At the DFT-r2SCAN level, Ag4SiP8 (I41/a) shows a bulk modulus divided by modulus of rigidity of 2.02, a longitudinal acoustic velocity of 5.31 km/s, a shear wave velocity of 2.90 km/s, a mean sound velocity v$_m$ of 3.23 km/s, a Debye temperature θ$_D$ of 361 K and a κ$_{ph}$,min of 0.87 W/m·K. According to DFT-r2SCAN, CaCu$_2$O$_2$ (I4$_1$/amd, no. 141) has a bulk modulus divided by modulus of rigidity of 2.97, a longitudinal acoustic velocity of 5.12 km/s, a shear wave velocity of 2.47 km/s, a mean sound velocity v$_m$ of 2.78 km/s, a Debye temperature θ$_D$ of 351 K and a κ$_{ph}$,min of 1.0 W/m·K. At the r2SCAN+rVV10 level, C₂H₃AgN₆O₂ (P2₁/c) shows a bulk modulus divided by modulus of rigidity of 2.35, a longitudinal acoustic velocity of 3.94 km/s, a shear wave velocity of 2.05 km/s, a mean sound velocity v$_m$ of 2.30 km/s, a Debye temperature θ$_D$ of 321 K and a κ$_{ph}$,min of 0.99 W/m·K. At the DFT-r2SCAN level, Co2Al (Cmcm) (remark: metallic, and in good metals electrons carry most of the heat) shows a bulk modulus divided by modulus of rigidity of 1.77, a longitudinal acoustic velocity of 6.55 km/s, a shear wave velocity of 3.72 km/s, a mean sound velocity v$_m$ of 4.14 km/s, a Debye temperature θ$_D$ of 546 K and a κ$_{ph}$,min of 1.5 W/m·K. According to DFT-r2SCAN, ScNiSn (P-62m, no. 189) (remark: metallic, and in good metals electrons carry most of the heat) has a bulk modulus divided by modulus of rigidity of 1.79, a longitudinal acoustic velocity of 5.35 km/s, a shear wave velocity of 3.03 km/s, a mean sound velocity v$_m$ of 3.37 km/s, a Debye temperature θ$_D$ of 386 K and a κ$_{ph}$,min of 0.94 W/m·K. According to DFT-r2SCAN, YTaRh$_2$ (P4/mmm, no. 123) (remark: metallic, and in good metals electrons carry most of the heat) has a bulk modulus divided by modulus of rigidity of 3.51, a longitudinal acoustic velocity of 4.38 km/s, a shear wave velocity of 1.99 km/s, a mean sound velocity v$_m$ of 2.24 km/s, a Debye temperature θ$_D$ of 254 K and a κ$_{ph}$,min of 0.67 W/m·K. At the DFT-r2SCAN level, CuAu5Ga4 (C2/m) (remark: metallic, and in good metals electrons carry most of the heat) shows a bulk modulus divided by modulus of rigidity of 4.43, a longitudinal acoustic velocity of 3.24 km/s, a shear wave velocity of 1.35 km/s, a mean sound velocity v$_m$ of 1.53 km/s, a Debye temperature θ$_D$ of 175 K and a κ$_{ph}$,min of 0.49 W/m·K. According to DFT-r2SCAN, Hf3Cu2 (I4/mmm) (remark: metallic, and in good metals electrons carry most of the heat) has a bulk modulus divided by modulus of rigidity of 2.18, a longitudinal acoustic velocity of 4.03 km/s, a shear wave velocity of 2.15 km/s, a mean sound velocity v$_m$ of 2.40 km/s, a Debye temperature θ$_D$ of 274 K and a κ$_{ph}$,min of 0.68 W/m·K. According to r2SCAN+U+rVV10, C3H3LiMnO6 (P213) has a bulk modulus divided by modulus of rigidity of 1.44, a longitudinal acoustic velocity of 4.11 km/s, a shear wave velocity of 2.47 km/s, a mean sound velocity v$_m$ of 2.73 km/s, a Debye temperature θ$_D$ of 359 K and a κ$_{ph}$,min of 0.98 W/m·K. According to DFT-r2SCAN, LaRu4P12 (Im-3) (remark: metallic, and in good metals electrons carry most of the heat) has a bulk modulus divided by modulus of rigidity of 1.57, a longitudinal acoustic velocity of 7.47 km/s, a shear wave velocity of 4.39 km/s, a mean sound velocity v$_m$ of 4.86 km/s, a Debye temperature θ$_D$ of 580 K and a κ$_{ph}$,min of 1.5 W/m·K. In experiments on it, the Debye temperature is 603 K (from the low-temperature heat capacity, on a polycrystal). At the r2SCAN+rVV10 level, La$_2$BiSb (R-3m, no. 166) (remark: metallic, and in good metals electrons carry most of the heat) shows a bulk modulus divided by modulus of rigidity of 1.73, a longitudinal acoustic velocity of 3.71 km/s, a shear wave velocity of 2.12 km/s, a mean sound velocity v$_m$ of 2.36 km/s, a Debye temperature θ$_D$ of 213 K and a κ$_{ph}$,min of 0.41 W/m·K. At the r2SCAN+rVV10 level, GaZr$_4$Se$_8$ (R-3m, no. 166) (remark: metallic, and in good metals electrons carry most of the heat) shows a bulk modulus divided by modulus of rigidity of 1.04, a longitudinal acoustic velocity of 3.50 km/s, a shear wave velocity of 2.27 km/s, a mean sound velocity v$_m$ of 2.50 km/s, a Debye temperature θ$_D$ of 252 K and a κ$_{ph}$,min of 0.52 W/m·K. According to DFT-r2SCAN, YPd$_9$In$_2$ (P4/mmm, no. 123) (remark: metallic, and in good metals electrons carry most of the heat) has a bulk modulus divided by modulus of rigidity of 3.41, a longitudinal acoustic velocity of 4.42 km/s, a shear wave velocity of 2.03 km/s, a mean sound velocity v$_m$ of 2.28 km/s, a Debye temperature θ$_D$ of 268 K and a κ$_{ph}$,min of 0.73 W/m·K. At the DFT-r2SCAN level, La$_3$Pd$_4$P$_4$ (Immm, no. 71) (remark: metallic, and in good metals electrons carry most of the heat) shows a bulk modulus divided by modulus of rigidity of 2.01, a longitudinal acoustic velocity of 5.09 km/s, a shear wave velocity of 2.79 km/s, a mean sound velocity v$_m$ of 3.11 km/s, a Debye temperature θ$_D$ of 343 K and a κ$_{ph}$,min of 0.82 W/m·K. According to r2SCAN+U, Cr$_3$(P$_2$O$_7$)$_2$ (P-1, no. 2) has a bulk modulus divided by modulus of rigidity of 1.43, a longitudinal acoustic velocity of 7.03 km/s, a shear wave velocity of 4.23 km/s, a mean sound velocity v$_m$ of 4.68 km/s, a Debye temperature θ$_D$ of 621 K and a κ$_{ph}$,min of 1.7 W/m·K. According to DFT-r2SCAN, LaY$_3$Ru (Cm, no. 8) (remark: metallic, and in good metals electrons carry most of the heat) has a bulk modulus divided by modulus of rigidity of 2.57, a longitudinal acoustic velocity of 3.28 km/s, a shear wave velocity of 1.66 km/s, a mean sound velocity v$_m$ of 1.86 km/s, a Debye temperature θ$_D$ of 180 K and a κ$_{ph}$,min of 0.39 W/m·K. At the DFT-r2SCAN level, EuCu$_4$As$_2$ (R-3m, no. 166) (remark: metallic, and in good metals electrons carry most of the heat) shows a bulk modulus divided by modulus of rigidity of 3.91, a longitudinal acoustic velocity of 3.87 km/s, a shear wave velocity of 1.69 km/s, a mean sound velocity v$_m$ of 1.91 km/s, a Debye temperature θ$_D$ of 224 K and a κ$_{ph}$,min of 0.63 W/m·K. At the DFT-r2SCAN level, Fe$_2$RhIr$_6$ (P-1, no. 2) (remark: metallic, and in good metals electrons carry most of the heat) shows a bulk modulus divided by modulus of rigidity of 2.01, a longitudinal acoustic velocity of 5.23 km/s, a shear wave velocity of 2.86 km/s, a mean sound velocity v$_m$ of 3.19 km/s, a Debye temperature θ$_D$ of 396 K and a κ$_{ph}$,min of 1.1 W/m·K. According to r2SCAN+rVV10, BaCaZnSb$_2$ (Cmc2$_1$, no. 36) has a bulk modulus divided by modulus of rigidity of 1.57, a longitudinal acoustic velocity of 3.83 km/s, a shear wave velocity of 2.25 km/s, a mean sound velocity v$_m$ of 2.49 km/s, a Debye temperature θ$_D$ of 236 K and a κ$_{ph}$,min of 0.47 W/m·K. According to DFT-r2SCAN, Sr₂PdZnGa₂ (#72) (remark: metallic, and in good metals electrons carry most of the heat) has a bulk modulus divided by modulus of rigidity of 1.78, a longitudinal acoustic velocity of 3.59 km/s, a shear wave velocity of 2.04 km/s, a mean sound velocity v$_m$ of 2.26 km/s, a Debye temperature θ$_D$ of 232 K and a κ$_{ph}$,min of 0.51 W/m·K. At the DFT-r2SCAN level, Ho$_8$CoGa$_3$ (P6$_3$mc, no. 186) (remark: metallic, and in good metals electrons carry most of the heat) shows a bulk modulus divided by modulus of rigidity of 1.88, a longitudinal acoustic velocity of 3.42 km/s, a shear wave velocity of 1.91 km/s, a mean sound velocity v$_m$ of 2.13 km/s, a Debye temperature θ$_D$ of 219 K and a κ$_{ph}$,min of 0.48 W/m·K. According to DFT-r2SCAN, BaAgScSe$_2$S (Cmcm, no. 63) has a bulk modulus divided by modulus of rigidity of 1.78, a longitudinal acoustic velocity of 4.20 km/s, a shear wave velocity of 2.38 km/s, a mean sound velocity v$_m$ of 2.64 km/s, a Debye temperature θ$_D$ of 271 K and a κ$_{ph}$,min of 0.59 W/m·K. At the DFT-r2SCAN level, Sc$_6$Rh$_5$Pt (Cmmm, no. 65) (remark: metallic, and in good metals electrons carry most of the heat) shows a bulk modulus divided by modulus of rigidity of 3.25, a longitudinal acoustic velocity of 5.12 km/s, a shear wave velocity of 2.39 km/s, a mean sound velocity v$_m$ of 2.69 km/s, a Debye temperature θ$_D$ of 313 K and a κ$_{ph}$,min of 0.84 W/m·K. At the DFT-r2SCAN level, CaAlTaO5 (C2/c) shows a bulk modulus divided by modulus of rigidity of 2.54, a longitudinal acoustic velocity of 5.83 km/s, a shear wave velocity of 2.96 km/s, a mean sound velocity v$_m$ of 3.32 km/s, a Debye temperature θ$_D$ of 425 K and a κ$_{ph}$,min of 1.2 W/m·K.